DFT results

HSE predicts that TlInS2 (I4cm) has a calculated minimum direct energy gap of 1.48 eV and a calculated band-gap energy (incl. SOC) of 1.27 eV. Experiment gives TlInS2 (layered, C2/c) a band gap of 2.28 eV (fundamental absorption edge). Experiment gives TlInS2 (monoclinic layered, C2/c) a smallest direct gap of 2.28 eV (300 K, optical measurements).

LDA predicts that WRh (P4/mmm) has an elastic Debye temperature θD of 448.4 K.

r2SCAN+U+rVV10 predicts that GaTiI4 (C2/m) has an electron m* (∥ b) of 1.5 m0 and an electron mass 15° off the ab-plane normal of 26 m0.

HSE gives Mg2SeTe (P4/mmm) (remark: doubtful: it includes the strain energy of another functional's geometry) an enthalpy of formation of -1.13 eV atom⁻¹.

r²SCAN predicts that La5YGa6 (Cmmm) has an Im ε_inter at ħω = 3 eV of 11 and an Im ε_inter at ħω = 5 eV of 5.8.

r²SCAN gives PtAgAu6 (P4/mmm) (remark: metallic, and in good metals electrons carry most of the heat) a Pugh ratio (K/G) of 5.85, a longitudinal sound velocity of 3.30 km s⁻¹, a transverse wave speed cT of 1.23 km s⁻¹, an average elastic wave velocity vm of 1.40 km s⁻¹, a θD of 161 K and a minimum lattice thermal conductivity of 0.48 W/(m·K).

MACE-MPA-0 (machine-learned potential) predicts that Ta8CuAuGa2 (P4212) (2 + 2 superlattice) has an enthalpy of formation of -0.08 eV atom⁻¹.

r2SCAN+rVV10 gives BiSbTe (Pnma) a Bi-site Vzz of -60.4 ×10²¹ V/m², a bismuth electric field gradient (EFG) asymmetry parameter of 0.01, a Bi quadrupolar coupling constant CQ (absolute value) of 616 MHz, a highest NQR transition frequency for Bi of 103 MHz, a Sb-site Vzz of -12.5 ×10²¹ V/m² and an antimony electric field gradient (EFG) asymmetry parameter of 0.10.

r2SCAN and r2SCAN+rVV10 predicts that Sn3As4 (P-43m) (remark: signs depend on the cell's orientation) has an electro-optic tensor element r41 of -4.38 pm/V.

r2SCAN shifted to the HSE06 gap predicts that LiYZnP2 (P3m1) has a refractive index at 589 nm (E ⊥ c) of 4.09 and a refractive index along the c axis at 589 nm of 4.19.

r2SCAN shifted to the HSE06 gap gives Ca2Sb2O5 (Pnma) an optical absorption edge at 1 μm⁻¹ (direct transitions only) of 3.03 eV, a calculated blueshift of the absorption onset from the bandgap of 0.34 eV, an optical absorption edge at 10 μm⁻¹ (direct transitions only) of 3.10 eV, a direct contribution to the absorption coefficient at 589 nm of 0.00 per μm and an ideal PCE at 0.5 μm absorber thickness (direct transitions only) of 3.8 %.

PET-OMat-S (machine-learned potential) predicts that Co2PdCu2 (C2/m) has a mean atomic volume of 12.2 Å³/atom.

r²SCAN predicts that ZnBeSe2 (I-42d) (remark: signs depend on the cell's orientation) has an electronic contribution to the Pockels coefficient r63 of -1.20 pm/V and an electronic contribution to the Pockels coefficient r41 of -1.23 pm/V.

r²SCAN gives Ca3Pt4Ga2 (C2/m) a Fermi-level DOS including spin-orbit effects of 0.40 per eV per atom.

r²SCAN gives La3ZnAl2 (P-3m1) an Im ε_inter at ħω = 3 eV of 10 and an Im ε_inter at ħω = 5 eV of 4.8.

HSE gives ZnGeTe (P3m1) a DOS within ~0.4 eV of EF of 0.316 states/eV per atom.